With PBE0, we obtain for FeSi-type RuSi [P213] a magnetic moment per atom of 0.00 μB/atom.
With r²SCAN+rVV10, we obtain for Ba2Sr3As3 [P63/mcm] an electronic density of states at the Fermi level N(EF) of 0.096 per eV per atom.
With r²SCAN+rVV10, we obtain for C9H5N [No. 2] a n(C 2p) per atom summed over filled states of 2.8, an occupied C 2p band center relative to the valence band maximum of -4.29 eV, a n(H 1s) per atom summed over filled states of 0.7, an occupied H 1s band center relative to the valence band maximum of -5.98 eV, a n(N 2p) per atom summed over filled states of 3.6 and an occupied N 2p band center relative to the valence band maximum of -3.25 eV.
With r²SCAN, we obtain for Co2 Fe8 Ga1 [No. 12] (remark: 34% if the elements aren't told apart) a Wulff area ratio A_{hkl}/A_total for the dominant form of 18 %.
With r²SCAN+rVV10, we obtain for a nickel(001) coating on tungsten trioxide (010) (monoclinic tungsten trioxide type) (remark: this method failed a lab check: a work of adhesion's change between two substrates) a W_sep of 1.12 J/m2, a work of adhesion (lesser of the work of separation and twice the metal surface energy) of 1.12 J/m2 and a wetting angle of 128 °.
With r²SCAN+rVV10, we obtain for the (11-20) surface of Gd3Au2In3 [P-62m] a surface energy per unit area of 1.26 J/m2.
With r²SCAN+SOC, we obtain for Al1 Mn1 Ni14 [No. 123] a spin magnetization μ₀M of 0.84 T.
Calculations on Cd1 La1 Mg1 Ni1 [No. 36] with r²SCAN yield an EFG Vzz (Cd) of -2.80 ×10²¹ V/m² and a η of the EFG at Cd of 0.24.
With r²SCAN+U, we obtain for Sr3Fe3SbSi2O14 [P321] an energy above the convex hull of 0.0 meV per atom, a mass density of 4.45 g/cm3 and a formation energy with SOC of -2.596 eV per atom.
With optPBE-vdW, we obtain for PbZnBiH [P3m1] a formation energy of 0.17 eV per atom.
With HSE, we obtain for C9 S1 [No. 12] a theoretical energy band gap of 0.97 eV.
Calculations on Ir1 O12 Sr4 Ti3 [No. 83] with r²SCAN (remark: without LO-TO splitting) yield a highest optical phonon frequency at Γ of 825 cm-1.
With HSE, we obtain for 1T-PdSe2 [P-3m1] (at 10 GPa) a V/N of 17.7 Å³ per atom. Experimentally, PdSe2 (Pbca) at ambient pressure has a volume of 21.20 Å³/atom (diffraction).
With r²SCAN, we obtain for Cl6 Li1 Na2 Rh1 [No. 146] a r2SCAN band gap before spin-orbit correction of 2.31 eV.
With r²SCAN, we obtain for In1 Mg2 Nb1 O6 [No. 146] (remark: without LO-TO splitting) a highest optical phonon frequency at Γ of 752 cm-1.
Calculations on Co1 I4 K1 Tl1 [No. 11] with r²SCAN+U+rVV10 yield a magnetic moment per atom of 0.00 μB/atom.